DFT results

Compound; Symmetry; System; Method; Remark; Volume per atom [Å³/atom]; observed
KBiTe; #164; -; optB86b-vdW; -; 44.3; -
InAl2BSb4; #38; -; BEEF-vdW; -; 29.0; -
LaPt3Al2; P6/mmm; -; r²SCAN; -; 18.1; -
LaPtGeSi; #63; -; optB88-vdW; -; 21.0; -
C32H28MnO10; #2; -; r2SCAN+rVV10; -; 9.6; -
Fe6PtPdIr2; #99; -; GGA-PBEsol; not the ground state; 12.5; -
RbCdB3O6; #15; -; r²SCAN; -; 13.6; -
dilithium hydroxide chloride; #62; -; r²SCAN; -; 14.7; -
Ru2PtCuAl4; #21; -; HSE12s; -; 13.5; -
TiTa2B6; P6/mmm; -; r²SCAN; -; 8.9; -
Fe3Pd4; #12; -; HSE12s; -; 15.0; -
Fe7Pt; #65; -2% (010) biaxial strain; PET-OMat-S (machine-learned potential); -; 12.0; -
In2PSb; #160; -; r²SCAN; -; 30.3; -
CaNi3Al2; #191; at p = 8 GPa; LDA; -; 13.4; -
Ag3Sn; Pmm2; -; r²SCAN; -; 19.1; Ag3Sn (Pmmn): volume 18.49 Å³/atom (diffraction)
Ge2MoO7; #4; -; r2SCAN+rVV10; -; 10.1; -